Calculated properties

crystal, symmetry, case, method, remark, result, lab value
Bi3Se4 (0001) [R-3m]/SiC (110) [F-43m], -, -, r2SCAN+rVV10, this method failed a lab check: work of separation, work of separation per unit area 1.76 J/m², -
(101) NaFeP surface, P4/nmm, 9.8 Å thick layer, DFT-r2SCAN, doubtful, maximum atom-resolved spin moment 1.999 μB, -
UPdSb2, P4/nmm, -, DFT-r2SCAN, -, mean atomic volume 24 Å³ per atom, -
Ag2Zn4Al3, C2/m, -, DFT-r2SCAN, "metallic, and in good metals electrons carry most of the heat", Pugh's ratio B/G 3.22; longitudinal sound velocity 4.41 km/s; shear wave velocity 2.07 km/s; mean sound speed 2.33 km/s; Debye temperature θD 276 K; amorphous limit of the lattice thermal conductivity 0.76 W/(m K), -
a-HfGaOx (Hf:Ga = 70:30), -, -, r2SCAN+rVV10, a learned potential made the glass, electronic contribution to the dielectric constant 4.13; zero-frequency dielectric constant 17.9, -
YLiO2, P63/mmc, -, LDA+U, -, mean atomic volume 14 Å³ per atom, YLiO2 (P21/c): volume 12.87 Å³/atom (diffraction)
Li2ErTmS4, P2/m, -, DFT-r2SCAN, -, mean Bader effective charge QB of Li 0.91 e; mean Bader effective charge QB of Er 1.96 e; mean Bader effective charge QB of Tm 1.97 e; mean Bader effective charge QB of S -1.44 e, -
W3CrPt8, Pmmm, -, DFT-r2SCAN, -, formation energy -0.4 eV/atom, -
MoCo5Pt6, Immm, -, DFT-PBEsol, -, formation energy -0.1 eV/atom, -
Li deposited on AlP (001), -, -, DFT-r2SCAN, -, areal energy density of the interface -1.59 J/m², -
Pnma HfSi(110) on Fm-3m MnSe(100), -, -, r2SCAN+rVV10 with HSE06 band edges, this method failed a lab check: a barrier's change between two metals on one substrate, Schottky barrier height for electrons 0.99 eV; Schottky barrier height for holes 1.21 eV, -
LiSr2NTe, P4/mmm, -, DFT-HSE06, -, computed bandgap energy 1.0 eV, -
HgZnSSe, R3m, "ε_biax = -1.5% in the (0001) plane, all other strains zero", DFT-r2SCAN, -, strain energy 4.590 meV per atom; average in-plane stress (tensile positive) -2.079 GPa, -
LaRh2GeBi, P4/nmm, -, DFT-r2SCAN, -, real part of the dielectric constant at a wavelength of 633 nm 1.1; imaginary part of the dielectric constant at a wavelength of 633 nm 12, -
Ca4P2ClBr, P2/m, with the lattice vectors of Sr4P2ClBr, DFT-r2SCAN, -, computed minimum vertical band gap 2.286 eV, -
CrCoGe, P63/mmc, -, HISS, doubtful: it relaxed to a cell whose proportions differ from the given one's by over 8%, lowest optical phonon frequency at Γ (imaginary shown as negative) -271.9 1/cm, -
Ta3N5, Cmcm, "+2.25% biaxial strain in the (010) plane, other dimensions held", HISS+SOC, -, computed minimum vertical band gap 2.997 eV, -
LuZrPSe, R3m, -, DFT (LDA), -, mean atomic volume 20 Å³ per atom, -
La8Zn2Ge, C2/m, -, DFT-r2SCAN, -, bulk modulus B 34 GPa, -
LiNbO3-type ZnSnO3, R3c, (11-20) surface, DFT-r2SCAN, -, surface energy σ 1.6 J/m², -
Bi2Ge3S6, C2/m, -, r2SCAN+SOC, "The undoped crystal's own electrons and holes change the coefficient by 10 μV/K or more up to 10¹⁸ per cm³ at 300 K, up to 10¹⁹ at 600 K and up to 10²⁰ at 900 K, and the second set's often at heavier doping and lower temperature too. Those values, of which some even have their sign reversed, hang on the gap, and on giving electrons and holes the same relaxation time. r2SCAN usually makes a gap too narrow. HSE06 gives these bands a gap of 0.38 eV", ratio of electrical conductivity to relaxation time at 300 K without doping 0.049 ×10¹⁸ per Ω m s; ratio of electrical conductivity to relaxation time at 600 K without doping 0.56 ×10¹⁸ per Ω m s; ratio of electrical conductivity to relaxation time at 900 K without doping 1.6 ×10¹⁸ per Ω m s, -
GdHTe, P-6m2, -, DFT-r2SCAN, -, magnitude of the spin contribution to the gadolinium magnetic moment in the presence of SOC 6.88 μB, -
GdNiCuSi2, I-4m2, -, DFT-r2SCAN, -, plasma frequency ωp 4.89 eV; RMS Fermi velocity 6.39 ×10⁵ m/s; ρ·λ 13.6 ×10⁻¹⁶ Ω m²; lowest Drude plasma frequency 4.70 eV; Drude plasma energy (maximum over directions) 5.26 eV; resistivity × MFP along the best axis 12.2 ×10⁻¹⁶ Ω m², -
BaTi0.75Ge0.25O3/BiGaO3 on BaTi0.75Ge0.25O3(001), -, -, a dielectric-dependent hybrid+SOC, this method failed a lab check: barrier for electrons, Ec(BiGaO3) - Ec(BaTi0.75Ge0.25O3) 0.703 eV, -